C₁₈H₁₆BrNO₂ [P1̄] | hybrid DFT (HSE06) | theoretical direct gap E_g^dir: 3.73 eV | theoretical band gap including spin-orbit coupling: 3.73 eV
Tl₂UF₈ [I4/mmm] | hybrid DFT (HSE06) | theoretical direct gap E_g^dir: 2.79 eV | theoretical band gap including spin-orbit coupling: 2.49 eV | theoretical SOC-corrected minimum direct gap: 2.59 eV
Hg₃SeS₂ [Cmc2₁] | GW (G₀W₀@HSE06) | theoretical direct gap E_g^dir: 0.32 eV | quasiparticle renormalization factor Z at the VBM: 0.71 | renormalisation factor Z at the conduction-band minimum: 0.74
Ga₂HfO₅ [P2₁/c] | DFT (r2SCAN) | theoretical direct gap E_g^dir: 3.97 eV
ErPO4 [I41/amd] | PBE+D3 (remark: 4f levels left out) | theoretical direct gap E_g^dir: 6.08 eV
Ag₃IrF₇ [Cm] | hybrid DFT (HSE06) | theoretical direct gap E_g^dir: 1.73 eV
C₁₃H₁₂N₄O₇ [P1̄] | hybrid DFT (HSE06) | theoretical direct gap E_g^dir: 2.92 eV | theoretical band gap including spin-orbit coupling: 2.85 eV
Ti5O9 [P-1] | hybrid DFT (HSE06) | theoretical direct gap E_g^dir: 1.35 eV
C₁₄H₆AgN₇O₃ [Cm] | hybrid DFT (HSE06) | theoretical direct gap E_g^dir: 3.05 eV | theoretical band gap including spin-orbit coupling: 2.80 eV
Na₃Ti₂VSe₆ [C2/m] | hybrid DFT (HSE06) | theoretical direct gap E_g^dir: 0.96 eV
Cu₂Ga₂SeS₃ [C2] | hybrid DFT (HSE06) | theoretical direct gap E_g^dir: 1.94 eV | density: 4.65 g/cm^3 | formation energy with respect to competing phases: 5 meV per atom [measured: CuGaS1.5Se0.5 (alloy, I-42d): band gap 2.29 eV (experimental value quoted from Samanta)]
K3NaSn2O6 [C2/m] | hybrid DFT (HSE06) | theoretical direct gap E_g^dir: 4.51 eV | theoretical band gap including spin-orbit coupling: 4.34 eV
AgMn₄O₈ [P2/m] | hybrid DFT (HSE06) | theoretical direct gap E_g^dir: 2.05 eV
MgInF3 [Pm-3m] | hybrid DFT (HSE06) | theoretical direct gap E_g^dir: 4.05 eV | theoretical band gap including spin-orbit coupling: 3.65 eV
Rb₂HgB₉Se₉ [P1̄] | hybrid DFT (HSE06) | theoretical direct gap E_g^dir: 2.86 eV | theoretical band gap including spin-orbit coupling: 2.84 eV | theoretical SOC-corrected minimum direct gap: 2.87 eV
CaYCuSeS2 [Cmcm] | hybrid DFT (HSE06) | theoretical direct gap E_g^dir: 2.17 eV | theoretical band gap including spin-orbit coupling: 2.07 eV
NaBa₂TcH₆ [Fm3̄m] | DFT (r2SCAN) | theoretical direct gap E_g^dir: 1.56 eV
TlBa₂MnCl₈ [P1̄] | hybrid DFT (HSE06) | theoretical direct gap E_g^dir: 1.84 eV | theoretical band gap including spin-orbit coupling: 1.82 eV
Rb2Tl2PtO6 [C2/m] | DFT (r2SCAN) | theoretical direct gap E_g^dir: 1.75 eV | theoretical band gap including spin-orbit coupling: 1.42 eV
Rb₃TlO₃ [C2/m] | hybrid DFT (HSE06) | theoretical direct gap E_g^dir: 2.75 eV | theoretical band gap including spin-orbit coupling: 2.74 eV
C₂₀H₂₀N₄O₆S₂ [P1̄] | hybrid DFT (HSE06) | theoretical direct gap E_g^dir: 3.88 eV | theoretical band gap including spin-orbit coupling: 3.84 eV
SbP4O12 [P-1] | hybrid DFT (HSE06) | theoretical direct gap E_g^dir: 3.64 eV | theoretical band gap including spin-orbit coupling: 3.58 eV | theoretical SOC-corrected minimum direct gap: 3.63 eV
K₃Sr₂TcO₆ [C2/m] | hybrid DFT (HSE06) | theoretical direct gap E_g^dir: 1.79 eV
LiCmF4 [I41/a] | hybrid DFT (HSE06) | theoretical direct gap E_g^dir: 7.56 eV | theoretical band gap including spin-orbit coupling: 6.57 eV
aluminum monoselenide (AlSe) [P6̄m2] | hybrid DFT (HSE06) | theoretical direct gap E_g^dir: 2.94 eV | theoretical band gap including spin-orbit coupling: 1.88 eV
LaMnSbO6 [P312] | GW (G₀W₀@r2SCAN) | theoretical direct gap E_g^dir: 4.43 eV | theoretical band gap including spin-orbit coupling: 4.42 eV | quasiparticle renormalization factor Z at the VBM: 0.72 | renormalisation factor Z at the conduction-band minimum: 0.72
CsZnAs [P6̄m2] | hybrid DFT (HSE06) | theoretical direct gap E_g^dir: 1.21 eV | theoretical band gap including spin-orbit coupling: 1.06 eV
HTeO3 [Pna21] | hybrid DFT (HSE06) | theoretical direct gap E_g^dir: 3.99 eV | theoretical band gap including spin-orbit coupling: 3.95 eV | theoretical SOC-corrected minimum direct gap: 4.00 eV
Sr₂AcPaAs₄ [P2/m] | r2SCAN+rVV10 | theoretical direct gap E_g^dir: 0.70 eV | theoretical band gap including spin-orbit coupling: 0.49 eV
ZnBeO₂ [P4₁2₁2] | hybrid DFT (HSE06) | theoretical direct gap E_g^dir: 4.59 eV | density: 4.74 g/cm^3 | formation energy with respect to competing phases: 61 meV per atom
OsPS [P21/c] | hybrid DFT (HSE06) | theoretical direct gap E_g^dir: 2.05 eV | theoretical band gap including spin-orbit coupling: 1.56 eV | theoretical SOC-corrected minimum direct gap: 1.97 eV
Ra₂Cd(PO₄)(P₂O₇) [Imm2] | hybrid DFT (HSE06) | theoretical direct gap E_g^dir: 1.81 eV | theoretical band gap including spin-orbit coupling: 1.78 eV